r2SCAN gives CaLa2Mg (Immm) a Vzz(Ca) of 1.67 ×10²¹ V/m², an EFG asymmetry parameter η at the Ca site of 0.95, a magnitude of e²qQ/h at the Ca site of 1.65 MHz, a highest Ca NQR frequency of 0.319 MHz, a Vzz(La) of -15.6 ×10²¹ V/m² and an EFG asymmetry parameter η at the La site of 0.85. r2SCAN predicts that beta-mercuric sulfide has a mean atomic volume of 26.0 A^3/atom. Experimentally, it has a volume of 25.05 Å³/atom (diffraction). r2SCAN predicts that CrMnB3 (Cmcm) has a maximum sphere-projected spin moment of 2.33 μ_B. r2SCAN predicts that LaRhAsF (P4/nmm) has a B0 of 120 GPa. r2SCAN+SOC gives free holes in Sc2GeTe4 (C2/m) (remark: The undoped crystal's own electrons and holes change the coefficient by 10 μV/K or more up to 10¹⁹ per cm³ at 600 K and up to 10²⁰ at 900 K, and the second set's often at heavier doping and lower temperature too. Those values, of which some even have their sign reversed, hang on the gap, and on giving electrons and holes the same relaxation time. r2SCAN usually makes a gap too narrow. HSE06 gives these bands a gap of 0.66 eV) a 600 K Seebeck coefficient when doped to 1e+18 carriers per cubic centimeter of -17 uV/K, a 600 K Seebeck coefficient when doped to 1e+19 carriers per cubic centimeter of 316 uV/K, a 600 K Seebeck coefficient when doped to 1e+20 carriers per cubic centimeter of 201 uV/K and a 600 K Seebeck coefficient when doped to 1e+21 carriers per cubic centimeter of 79 uV/K. r2SCAN predicts that CaAg4Al8 (I4/mmm) has a reflectance at 450 nm of 72 %, a reflectance at 550 nm of 69 %, a reflectance at 633 nm of 68 % and a reflectance at 650 nm of 67 %. HSE06 gives Zr2Ti2Ru3N7 (R3m) (-1.5% biaxial strain in the (0001) plane) a density of states N(E) averaged over approximately EF ± 0.4 eV of 0.149 states/eV per atom, a strain energy per atom of 9.454 meV per atom and a mean in-plane normal stress in the tension-positive convention of -9.875 GPa. r2SCAN with HSE06 band edges gives the Mo_In defect in c-indium sesquioxide (24d site (0.28, 0, 0.25)) (remark: further charges may be stable) a (+2/+3) thermodynamic transition level above the valence band edge of 1.76 eV and a (+2/+3) thermodynamic transition level below the conduction band edge of 0.84 eV. LDA gives MgZn5S5Se (P3m1) an enthalpy of formation of -0.93 eV atom⁻¹. r2SCAN gives CaNiSiN (P4/nmm) (remark: metallic, and in good metals electrons carry most of the heat) a ratio of bulk to shear moduli (K/G) of 1.97, a vl of 7.11 km s⁻¹, a shear wave velocity of 3.91 km s⁻¹, a Debye sound velocity vD of 4.36 km s⁻¹, a Debye temperature θD of 540 K and a minimum phonon thermal conductivity of 1.4 W m-1 K-1. r2SCAN gives La2MnPd9 (P4/mmm) a B0 of 128 GPa. LDA predicts that SrAuSi3 (Fmm2) has a mean atomic volume of 18.7 A^3/atom.